* Bi2SeS2 (space group Immm), (011) surface plane, S-terminated, with Bi beneath: r2SCAN+rVV10 out-of-plane displacement of outer sulfur atoms (positive away from the slab centre) 0.04 Å
* vanadium gallium carbide (V5Ga2C3) (space group R-3m): r2SCAN interband contribution to ε_2 at 0.5 eV 53, interband contribution to ε_2 at 0.75 eV 29, interband contribution to ε_2 at 1 eV 26, interband contribution to ε_2 at 1.25 eV 25, interband contribution to ε_2 at 1.5 eV 25, interband contribution to ε_2 at 2 eV 18
* L10 PdCo: r2SCAN local magnetic moment on Co 2.17 μB, local magnetic moment on Pd 0.37 μB [observed: Co0.5Pd0.5 (alloy, Fm-3m): ordered moment = 1.97 μB (for Co, magnetic diffuse neutron scattering); PdCo (phase not stated): ordered moment = 0.35 μB (for Pd, neutron diffraction)]
* cesium cerium fluoride (CsCeF6) (space group P42/m): r2SCAN heat of formation -3.23 eV/atom
* CaN2H20B4 (space group Aea2): r2SCAN+rVV10 shifted to the HSE06 gap refractive index at 589 nm for light polarized along a 1.63, n_b(589 nm) 1.62, refractive index for 589 nm light polarised parallel to the c-axis 1.65
* Sc6MgAl5 (space group Cmmm): r2SCAN Sc 3d electron count per atom (filled states) 2.0, centroid of the occupied Sc 3d PDOS (E_F = 0) -1.64 eV, Al 3p electron count per atom (filled states) 2.5, centroid of the occupied Al 3p PDOS (E_F = 0) -2.46 eV
* SrCa2PbSe4 (space group P2/m): r2SCAN+rVV10 energy above the convex hull 19 meV atom⁻¹, crystal binding energy relative to isolated atoms 4.45 eV/atom, mass per unit volume 5.16 g/cm3, formation enthalpy with spin-orbit coupling -1.886 eV/atom
* CsVSe2 (space group C2/c): PBEsol+DMFT largest screened d-shell local moment in the paramagnetic phase 1.367 μB, largest instantaneous d-shell moment m_inst 2.169 μB, quasi-particle mass in units of the bare band mass 3.163
* PtIn6Ge2O9 (space group Fm-3m): TASK theoretical min. direct gap minus E_g (TASK mGGA) 0.08 eV
* Pd-Au compound PdAu (space group R-3m), (01-12) surface plane: RPBE RPBE adsorption energy of CO -1.18 eV, RPBE adsorption energy of COOH -0.30 eV, difference in adsorption energies ΔΔE_ads(CO − COOH) at the RPBE level -0.87 eV
* AuCd-type PtMo, uniaxial strain ε = +1% along [100]: MS0 near-Fermi-level density of states (DOS, window half-width ≈ 0.2 eV) 0.611 states/eV per atom, Fermi velocity averaged over the Fermi surface 4.187 10⁵ m/s, E(ε) − E(0) 2.494 meV atom⁻¹, uniaxial stress (+ tensile, − compressive) 5.361 GPa
* wurtzite CdS, structure relaxed with r2SCAN+rVV10: diffusion Monte Carlo cohesive energy 2.74 eV/atom [observed: cohesive energy = 128 kcal/mol]
* Mn3Sb2S6 (space group Cmc21): r2SCAN+rVV10 (remark: without LO-TO splitting) maximum zone-center phonon frequency (no LO-TO splitting) 315 cm-1
* tetragonal Hf2Si (101)/orthorhombic AlInN2 (110) [wurtzite (10-10)] stack: r2SCAN+rVV10 minimum distance across the interface d_min 1.88 Å, interface dipole potential step ΔV -0.10 eV
* NiMnP2O8 (space group P21/m): r2SCAN+U bulk elastic modulus 83 GPa
* potassium strontium yttrium iodide (KSr2YI8) (space group P2/m): r2SCAN+rVV10 electric field gradient V_zz at K -0.93 ×10²¹ V/m², EFG asymmetry parameter η at the K site 0.96, absolute value of the nuclear quadrupole coupling constant of potassium 1.36 MHz, highest pure quadrupole resonance frequency of potassium 0.777 MHz, electric field gradient V_zz at Sr -1.26 ×10²¹ V/m², EFG asymmetry parameter η at the Sr site 0.91